{"compound": "PdPt₅Ag₂", "space_group": "Immm, #71", "system": "ε_[001] = -0.8%, uniaxial", "method": "EAM (force field)", "remark": "without LO-TO splitting", "highest phonon wavenumber at q = 0 (without LO–TO splitting) [cm^-1]": 219}
{"compound": "VSbTe₄", "space_group": "C2/m, #12", "system": "recoil-free γ-ray resonance absorption by antimony-121", "method": "r2SCAN+rVV10", "Sb isomer shift relative to InSb [mm/s]": -2.59, "quadrupole coupling eQV_zz at the Sb site [mm/s]": -1.87, "electric field gradient Vzz at Sb [×10²¹ V/m²]": 4.26, "Sb quadrupolar asymmetry parameter ηQ": 0.61}
{"compound": "MnPt5P", "space_group": "P4/mmm", "system": "neutral N interstitial, 28-atom cell", "method": "WC", "density of states within about 0.4 eV of the Fermi energy [states/eV per atom]": 0.416, "spin polarization around the Fermi energy [%]": 15.68, "total spin moment ms of the cell [μB]": 17.63, "highest spin magnetic moment among all atomic sites [μB]": 4.080}
{"compound": "NaIrIO6", "space_group": "P312", "method": "DFT-r2SCAN", "hole eff. mass (ab plane) [m_e]": 2.1, "hole effective mass along the c axis [m_e]": 24}
{"compound": "KBiS₂", "space_group": "R3̄m, #166", "method": "HSE06+SOC", "undoped a-axis Seebeck coefficient at 900 K [μV/K]": -520, "undoped c-axis Seebeck coefficient at 900 K [μV/K]": -499}
{"compound": "Co₂Ni₂Pt₃", "space_group": "C2/m, #12", "method": "DFT-r2SCAN", "calculated electronic band gap Eg with SOC included [eV]": 0.00}
{"compound": "BaMnSe3", "space_group": "C2/c", "method": "r2SCAN+rVV10", "electric field gradient Vzz at Ba [×10²¹ V/m²]": 8.09, "Ba quadrupolar asymmetry parameter ηQ": 0.05, "modulus of the barium nuclear quadrupole coupling e²Qq/h [MHz]": 46.1, "frequency of the uppermost Ba NQR line [MHz]": 23.1, "electric field gradient Vzz at Mn [×10²¹ V/m²]": -1.40, "Mn quadrupolar asymmetry parameter ηQ": 0.66}
{"compound": "RbUCl₆", "space_group": "R3̄m, #166", "method": "DFT-HSE06", "calculated bandgap energy [eV]": 3.5}
{"compound": "CdAgGaSe2S", "space_group": "P1", "system": "on the lattice of MgAgGaSe2S", "method": "DFT-HSE06", "calculated bandgap energy [eV]": 1.2}
{"compound": "K4InBr4Cl", "space_group": "I4/m", "method": "r2SCAN+rVV10", "m*_DOS (electrons) [m_e]": 5.4, "Nc at 300 K [cm⁻³]": 3.1e+20, "splitting between the lowest and second-lowest conduction bands [eV]": 0.47, "mh* [m_e]": 1.3, "DOS effective mass m*_DOS (holes) [m_e]": 3.7, "effective density of states in the valence band at 300 K [cm⁻³]": 1.8e+20}
{"compound": "Al₂W₅", "space_group": "R3̄m, #166", "method": "PET-MAD-S 1.6 (machine-learned potential)", "ΔEf [eV/atom]": 0.1}
{"compound": "MgFeAlO4", "space_group": "Imma", "method": "r2SCAN+U", "m*_DOS (electrons) [m_e]": 20, "Nc at 300 K [cm⁻³]": 2.2e+21, "energy distance to the next-lowest conduction band with the same spin orientation [eV]": 0.00, "mh* [m_e]": 1.8, "DOS effective mass m*_DOS (holes) [m_e]": 4.3, "effective density of states in the valence band at 300 K [cm⁻³]": 2.2e+20}
{"compound": "Pm3̄m SrTiO₃ (100) covered by P2₁/c MoO₂ (010)", "method": "r2SCAN+rVV10", "remark": "this method failed a lab check: work of separation", "separation work [J/m2]": 1.03}
{"compound": "Pb₅Se₄Te", "space_group": "Immm, #71", "method": "DFT-PBEsol", "length of lattice vector a [Å]": 4.360, "b-axis lattice constant [Å]": 6.186, "c lattice constant [Å]": 21.81, "density ρ [g/cm³]": 8.353, "average nearest-neighbor distance [Å]": 3.053}
{"compound": "Pa₂VS₆", "space_group": "P2₁/c, #14", "method": "r2SCAN+rVV10", "net magnetic moment μ [μB per atom]": 0.3}
{"compound": "RaBiBS₄", "space_group": "C2/m, #12", "method": "r2SCAN+rVV10", "⟨q_Bader⟩(Ra) [e]": 1.57, "⟨q_Bader⟩(Bi) [e]": 1.29, "⟨q_Bader⟩(B) [e]": 1.80, "⟨q_Bader⟩(S) [e]": -1.17}
{"compound": "In5P2As3", "space_group": "I-4m2", "method": "DFT-PBEsol", "remark": "without LO-TO splitting", "highest phonon wavenumber at q = 0 (without LO–TO splitting) [cm^-1]": 309}
{"compound": "Fe₇Co₈Sn", "space_group": "I4/mmm, #139", "method": "DFT-r2SCAN", "largest atomic magnetic moment [μB]": 3.14, "saturation magnetisation μ_0M_s [T]": 2.15, "magnitude of the spin polarization at the Fermi level [%]": 12, "lowest energy among non-FM spin configurations, referenced to FM [meV per magnetic atom]": 83}
{"compound": "Rb₂CePaS₄", "space_group": "P2/m, #10", "method": "r2SCAN+rVV10", "calculated bandgap energy [eV]": 0.0}
{"compound": "KCeSiSe₄", "space_group": "P2₁, #4", "method": "r2SCAN+rVV10", "saturation magnetisation μ_0M_s [T]": 0.058}
{"compound": "Na₂TiN₂", "space_group": "C2/c, #15", "method": "GW (G0W0@r2SCAN)", "calculated bandgap energy [eV]": 3.3}
{"compound": "CrMnRuSi", "space_group": "F4̄3m, #216", "method": "DFT-r2SCAN", "ωp [eV]": 3.67, "rms Fermi velocity ⟨v_F²⟩^(1/2) [×10⁵ m/s]": 3.55, "ρ·λ [×10⁻¹⁶ Ω m²]": 14.0, "transport spin polarisation [%]": 93}
{"compound": "CsNiNp₂S₄", "space_group": "Cmcm, #63", "method": "DFT-r2SCAN", "number of 5p electrons per cesium atom in filled states": 6.0, "barycentre of the filled part of the Cs 5p band referenced to the Fermi energy [eV]": -9.09, "number of 3d electrons per nickel atom in filled states": 8.8, "barycentre of the filled part of the Ni 3d band referenced to the Fermi energy [eV]": -1.72, "number of 6d electrons per neptunium atom in filled states": 2.1, "number of 5f electrons per neptunium atom in filled states": 4.2}
{"compound": "GaZr₄N₃", "space_group": "P6₃/mmc, #194", "system": "O interstitial (Oᵢ)", "method": "DFT-r2SCAN", "binding energy Eb of one inserted O atom [eV]": 3.23, "ΔV_rel(O_i) [Å³]": 3.1, "O-induced change in net cell magnetic moment (one atom added) [μB]": 0.00}
{"compound": "CrMn₂Pt₉", "space_group": "P4/mmm, #123", "method": "DFT-r2SCAN", "electric field gradient Vzz at Cr [×10²¹ V/m²]": 2.07, "Cr quadrupolar asymmetry parameter ηQ": 0.00, "modulus of the chromium nuclear quadrupole coupling e²Qq/h [MHz]": 7.50, "frequency of the uppermost Cr NQR line [MHz]": 3.75, "electric field gradient Vzz at Mn [×10²¹ V/m²]": 0.28, "Mn quadrupolar asymmetry parameter ηQ": 0.00}
{"compound": "Al₃₄(NH)₄(NH₂)N₃₁", "space_group": "Cm, #8", "method": "DFT-r2SCAN", "mean atomic volume [A^3/atom]": 10}
{"compound": "Cr2BeB2", "space_group": "P4/mbm", "method": "DFT-r2SCAN", "local magnetic moment on Cr [μB]": 0.97, "local magnetic moment on Be [μB]": -0.04, "local magnetic moment on B [μB]": -0.06}
{"compound": "RbBa2CrBr8", "space_group": "P2/m", "method": "r2SCAN+U+rVV10", "modulus of the barium nuclear quadrupole coupling e²Qq/h [MHz]": 41.5, "frequency of the uppermost Ba NQR line [MHz]": 21.8, "electric field gradient Vzz at Cr [×10²¹ V/m²]": 1.56, "Cr quadrupolar asymmetry parameter ηQ": 0.10, "modulus of the chromium nuclear quadrupole coupling e²Qq/h [MHz]": 5.67, "frequency of the uppermost Cr NQR line [MHz]": 2.84}
{"compound": "WC-type VN", "space_group": "P6̄m2, #187", "method": "DFT-r2SCAN", "mean atomic volume [A^3/atom]": 8, "experimental value": "VN (Fm-3m): volume 8.77 Å³/atom (diffraction)"}
{"compound": "AgScSnSeS₂", "space_group": "Cmcm, #63", "method": "DFT-HSE06", "calculated direct band gap [eV]": 2.10, "calculated electronic band gap Eg with SOC included [eV]": 1.32, "calculated lowest direct bandgap including spin-orbit interaction [eV]": 2.06}
{"compound": "Rh2IrIn3", "space_group": "Cmmm", "method": "DFT-r2SCAN", "bulk resistivity times mean free path along the axis where the product is largest [×10⁻¹⁶ Ω m²]": 19.1}
{"compound": "CdMg₃ZnS₂Te₃", "space_group": "Cm, #8", "system": "-0.8% isotropic strain within the (001) plane", "method": "DFT-HSE06", "calculated minimum vertical band gap [eV]": 2.199}